Compound & Symmetry & System & experiment & Functional & Remark & Result \\
\hline
BiSbTe & Pnma & - & - & r²SCAN+SOC & The undoped crystal's own electrons and holes change the coefficient by 10 μV/K or more up to 10²⁰ per cm³ at 300 K, up to 10²⁰ at 600 K and up to 10²¹ at 900 K, and the second set's often at heavier doping and lower temperature too. Those values, of which some even have their sign reversed, hang on the overlap, and on giving electrons and holes the same relaxation time. r2SCAN can close a real gap. HSE06 gives these bands no gap & Seebeck tensor component S$_{aa}$ at room temperature without doping -68 uV/K; Seebeck tensor component S$_{aa}$ at 600 K without doping -104 uV/K; Seebeck tensor component S$_{aa}$ at 900 K without doping -131 uV/K; b-axis Seebeck coefficient α$_b$ (undoped, T = 300 K) 29 uV/K; b-axis Seebeck coefficient α$_b$ (undoped, T = 600 K) 20 uV/K; b-axis Seebeck coefficient α$_b$ (undoped, T = 900 K) 3 uV/K \\
CdIBr & P3m1 & - & - & r²SCAN+rVV10 shifted to the HSE06 gap & - & refractive index extrapolated to infinite wavelength 2.14; high-frequency dielectric constant ε$_∞$ 4.56; n(589 nm) 2.22; double refraction at long wavelengths 0.042; birefringence Δn at 589 nm 0.049; V$_d$ 18 \\
amorphous Ge18Sb17Se65 & - & - & - & r²SCAN+rVV10 & a learned potential made the glass & harmonic phonon specific heat at 500 K 0.288 J/g·K; harmonic phonon specific heat at 600 K 0.289 J/g·K \\
La$_2$CoN$_2$ & I4/mmm & - & - & DFT-r2SCAN & - & La 5d PDOS per atom integrated over occupied states 1.7; occupied La 5d band centre relative to E$_F$ -2.87 eV; La 4f PDOS per atom integrated over occupied states 0.2; occupied La 4f band centre relative to E$_F$ -2.53 eV; Co 3d PDOS per atom integrated over occupied states 7.5; occupied Co 3d band centre relative to E$_F$ -2.65 eV \\
ZrSn$_2$S$_6$ & P$\bar{3}$1c & - & - & r²SCAN+D3(BJ) & - & hole effective mass (harmonic mean over directions) 0.733 m₀; configurational energy relative to the ordered P$\bar{3}$1m structure containing 67% unlike pairs -0.919 meV atom⁻¹ \\
Rh2TeSCl2 & Cm & - & - & r²SCAN+rVV10 & - & nearest-neighbour bond length d(Rh–S) 2.31 Å; nearest-neighbour bond length d(Rh–Cl) 2.44 Å; nearest-neighbour bond length d(Rh–Te) 2.53 Å \\
K$_2$Pb$_2$Ti$_2$O$_7$ & P$\bar{3}$ & - & - & DFT-HSE06 & - & calculated E$_{gap}$ 4.09 eV \\
Nb$_3$Ir$_2$In$_3$ & P$\bar{6}$2m & - & - & DFT-r2SCAN & - & Re(ε) at 633 nm 1.6; imaginary part of the dielectric constant at a wavelength of 633 nm 22 \\
SrFe$_2$(SO$_3$)$_4$ & P2/m & - & - & r²SCAN+U & - & electron effective mass at 16° from [101] 45 m₀ \\
Ca$_2$SiSe$_4$ & Ama2 & - & - & r²SCAN+rVV10 shifted to the HSE06 gap & - & RI at 589 nm (along a) 2.50; refractive index for 589 nm light polarised parallel to the b-axis 2.47; refractive index along the c axis at 589 nm 2.52 \\
RbZnNpTe$_3$ & Cmcm & - & - & r²SCAN+rVV10 & - & Rb 4p PDOS per atom integrated over occupied states 6.0; occupied Rb 4p band center relative to the valence band maximum -11.93 eV; Zn 3d PDOS per atom integrated over occupied states 10; occupied Zn 3d band center relative to the valence band maximum -7.73 eV; Np 6d PDOS per atom integrated over occupied states 2.1; Np 5f PDOS per atom integrated over occupied states 4.2 \\
Rb3H3P2O8 & C2/m & - & - & DFT-r2SCAN & - & ΔE$_f$ -2.07 eV atom⁻¹ \\
yttrium orthoaluminate (YAlO$_3$) & Pnma & (100)-plane biaxial strain: +2% & - & LMBJ & doubtful & hole effective mass (harmonic mean over directions) 1.232 m₀ \\
K$_4$PtO$_4$ & C2/m & - & - & DFT-r2SCAN & - & VB1–VB2 splitting in the spin channel of the VBM 0.22 eV \\
cupric oxide (CuO) & P4$_2$/mmc & - & - & PBEsol+DMFT & - & largest lasting magnetic moment of any d shell in the paramagnetic regime 0.832 μ_B; instantaneous d-shell moment (maximum over sites) 0.937 μ_B \\
rhombohedral chromium(III) sulfide & R$\bar{3}$ & evaluated at temperature T = 300 K & Cr2S3 (phase not stated): thermal conductivity 2.43 W/(m K) & DFT-r2SCAN & - & κ$_{lat}$ 15 W/(m K); phonon thermal conductivity of the isotopically pure crystal 16 W/(m K); κ$_{ph}$ with boundary scattering for 100 nm grains 8.2 W/(m K); lattice contribution to the thermal diffusivity 7.3 mm²/s; isochoric heat capacity per unit volume 2.11 MJ/(m³ K); anharmonic phonon linewidth as a percentage of phonon frequency (weighted by heat capacity) 0.54 \\
Bi3FeO6 & Cmc21 & - & - & derived from the RPA on the spins' coupling (on r²SCAN+U's orbitals) & too small to rank the orders & E$_{FM}$ − E$_{AFM}$ for the lowest antiparallel configuration (RPA) 4 meV per magnetic atom \\
SrYAgTe$_2$Se & Cmcm & - & - & HSE06+SOC & - & 900 K intrinsic carrier concentration 1e+16 cm⁻³ \\
YAsV2O8 & I-4m2 & - & - & DFT-HSE06 & - & lowest zone-center optical phonon frequency (negative if imaginary) -255.8 cm^-1 \\
Ca$_4$Au$_3$Zn & Pmm2 & - & - & DFT-r2SCAN & - & B$_0$ 47 GPa \\
PtTe & R-3m & -0.8% biaxial strain in the (0001) plane & unstrained PtTe (R-3m): volume 22.65 Å³/atom (diffraction) & optB88-vdW & - & volume 24.4 Å3/atom \\
Ca$_4$P$_6$O$_{19}$ & P$\bar{1}$ & yttrium substituting for calcium, 2i Wyckoff site with reduced coordinates (0.1, 0.65, 0.33) & - & r²SCAN with HSE06 band edges & - & transition level (+/−) above E$_v$ 4.39 eV; transition level (+/−) below E$_c$ 3.05 eV \\
Mg3RuRh2In3 & P-62m & - & - & DFT-r2SCAN & - & 450 nm reflectance 53 %; 550 nm reflectance 53 %; 633 nm reflectance 56 %; 650 nm reflectance 57 % \\
Cd$_4$BeTe$_5$ & I$\bar{4}$ & conduction-band electrons & - & r²SCAN+SOC & - & Seebeck coefficient (1e+18 cm⁻³ doping, 300 K) -224 uV/K; Seebeck coefficient (1e+19 cm⁻³ doping, 300 K) -77 uV/K; Seebeck coefficient (1e+20 cm⁻³ doping, 300 K) -22 uV/K \\
HfTaB2 & Amm2 & - & - & DFT-r2SCAN & - & B$_0$ 245 GPa \\
orthorhombic copper germanate & - & 3d5/2 core orbital of germanium & - & DFT-HSE06 & - & BE relative to the VBM 29.18 eV \\
HfTiAuIn & P4mm & - & - & DFT-r2SCAN & - & Hf 5d PDOS per atom integrated over occupied states 3.2; occupied Hf 5d band centre relative to E$_F$ -2.04 eV; Ti 3d PDOS per atom integrated over occupied states 2.9; occupied Ti 3d band centre relative to E$_F$ -1.57 eV; Au 5d PDOS per atom integrated over occupied states 9.5; occupied Au 5d band centre relative to E$_F$ -5.26 eV \\
GaSbS$_3$ & Pnma & - & - & r²SCAN+rVV10 & - & Ga 4s PDOS per atom integrated over occupied states 1.0; occupied Ga 4s band center relative to the valence band maximum -7.35 eV; Ga 4p PDOS per atom integrated over occupied states 1.7; Sb 5s PDOS per atom integrated over occupied states 1.9; occupied Sb 5s band center relative to the valence band maximum -7.75 eV; Sb 5p PDOS per atom integrated over occupied states 2.4 \\
CaMgInZn$_2$ & F222 & - & - & DFT (LDA) & - & electronic density of states near the Fermi level (within about 0.4 eV) 0.464 states/eV per atom; energy relative to the composition-weighted average of CaMg$_2$Zn$_2$ and CaIn$_2$Zn$_2$ in their I4/mmm forms -41.00 meV atom⁻¹ \\
CaPu$_2$Te$_4$ & I$\bar{4}$2d & - & - & r²SCAN+rVV10 & - & E$_{VBM}$ − E$_{VBM}$(opposite spin) 0.20 eV; E$_{CBM}$(opposite spin) − E$_{CBM}$ 1.27 eV \\
calcium metavanadate (CaV$_2$O$_6$) & C2/c & temperature: 300 & - & Boltzmann equation in the hybrid HSE06 & - & HSE06 mean relative line width of the phonon modes at room temperature from the Peierls-Boltzmann equation 8.95 % \\
MnGa$_4$ & Im$\bar{3}$m & external pressure of 2 GPa & - & rMS-RPBEl & - & volume 16.9 Å3/atom \\